Simulation summary

Formula  Symmetry  Functional  Pressure coefficient of the highest-frequency mode [cm-1/GPa]  Mode gamma of the highest-energy phonon  Lowest mode Grüneisen constant from 50 cm-1 upwards  Bulk modulus [GPa]  experiment
Nb2F5  Im-3m  r²SCAN  2.6  0.33  -0.9  75  -
α-tin  Fd-3m  r²SCAN  6.4  1.45  1.45  43  bulk modulus = 42.6 GPa (α (diamond cubic))
distrontium iridium tetroxide  I4/mmm  r²SCAN  11.3  2.44  0.82  147  Sr2IrO4 (I41/acd): bulk modulus = 162 GPa (20 K, synchrotron powder XRD in a diamond anvil cell with helium)
Bi2Ir2O7  Fd-3m  r²SCAN  5.3  1.67  0.73  205  -
BaSc2F8  C2/m  r²SCAN  4.6  1.02  0.76  108  -